Simulation summary

Within r2SCAN shifted to the HSE06 gap, AgZn(SO4)2 (space group C2/m, monoclinic) is found to have a calculated onset above band gap of 0.28 eV, an onset of direct absorption at 10 per μm of 1.86 eV, a direct absorption at 589 nm of 27 per μm and an efficiency of an ideal solar cell 0.5 μm thick by direct absorption of 22.9 %.
beta-CuCNS (space group P63mc, hexagonal) (-1.5% uniaxial strain along [11-20]) was studied in DFT (PBEsol), where its calculated smallest direct gap equals 2.300 eV. Experiment gives CuCNS (rhombohedral beta-CuCNS, R3m) a smallest direct gap of 3.84 eV (film, UV-vis absorption).
Within r2SCAN meta-GGA, B in an interstitial position (B_i) in TaMoC (space group C2/m, monoclinic) is found to have a binding energy of one added B atom of -0.47 eV, a volume that one added B atom takes up of 5.5 Å³ and a change of the cell's net moment with one B atom added of 0.00 μB.
Free carriers (electrons) in Ag5BiSe4 (space group Immm, orthorhombic) was studied in HSE06 with spin–orbit coupling, where its Seebeck coefficient at 300 K (doping 1e+18 per cm³) equals -467 μV/K, its Seebeck coefficient at 300 K (doping 1e+19 per cm³) equals -269 μV/K, its Seebeck coefficient at 300 K (doping 1e+20 per cm³) equals -84 μV/K and its Seebeck coefficient at 300 K (doping 1e+21 per cm³) equals -40 μV/K.
elpasolite Cs2NaDyBr6 was studied in r2SCAN+rVV10, where its volume equals 35.1 Å³/atom.
Hf3MnFe8 (space group R3m, rhombohedral) was studied in r2SCAN meta-GGA, where its states at the Fermi level per eV per atom of its element (Hf 5d) equals 0.28, its states at the Fermi level per eV per atom of its element (Mn 3d) equals 0.15 and its states at the Fermi level per eV per atom of its element (Fe 3d) equals 0.29.
Zr6PdIn2 (space group P-62m, hexagonal) was studied in r2SCAN meta-GGA, where its mean Bader charge (Zr) equals 0.90 e, its mean Bader charge (Pd) equals -2.24 e and its mean Bader charge (In) equals -1.58 e.
Within r2SCAN+rVV10 with HSE06 band edges, a vanadium-for-Si substitution in Ba2SiSe4 (space group P21/m, monoclinic) is found to have a zero phonon line (hole capture at charge -1) of 1.71 eV, a relaxation energy (hole capture at charge -1) of 0.48 eV, a mean phonon energy (hole capture at charge -1) of 23 meV, a lower bound on the Huang Rhys factor (hole capture at charge -1) of 20.9, a classical barrier to nonradiative capture (hole capture at charge -1) of 0.79 eV and an emission peak if radiative (hole capture at charge -1) of 1.23 eV.
Within r2SCAN meta-GGA, W5Ge3 (space group I4/mcm, tetragonal) is found to have a net magnetic moment of 0.00 μB/atom.
LiAgC2 (space group P-6m2, hexagonal) (+1.5% biaxial strain in the (0001) plane) was studied in HSE12, where its calculated band gap equals 2.88 eV.
Within r2SCAN with spin–orbit coupling, potassium tetraperoxovanadate (K3V(O2)4) (space group I-42m, tetragonal) is found to have a valence spin splitting of 0.00 meV and a conduction spin splitting of 0.00 meV.
ordered Na1.5Li0.5BeF4 (space group P21/c, monoclinic) was studied in r2SCAN meta-GGA, where its mean Bader charge (Na) equals 0.91 e, its mean Bader charge (Li) equals 0.91 e, its mean Bader charge (Be) equals 1.78 e and its mean Bader charge (F) equals -0.90 e.
CrRu3 (space group Pmm2) was studied in r2SCAN meta-GGA, where its states at the Fermi level equals 0.89 per eV per atom.
Within HSE06 hybrid DFT, Ga7P3As2Sb2 (space group R3m, rhombohedral) (+1.2% shear strain between [11-20] and [0001]) is found to have a calculated smallest direct gap of 0.312 eV, an energy relative to the unstrained cell of 0.430 meV/atom and a shear stress of 0.489 GPa.
FePt8Ga2 (space group C2/m, monoclinic) was studied in r2SCAN with spin–orbit coupling, where its spin magnetisation equals 0.30 T.
Within r2SCAN meta-GGA, CaMnAl11 (space group C2/m, monoclinic) is found to have a states at the Fermi level of 0.40 per eV per atom.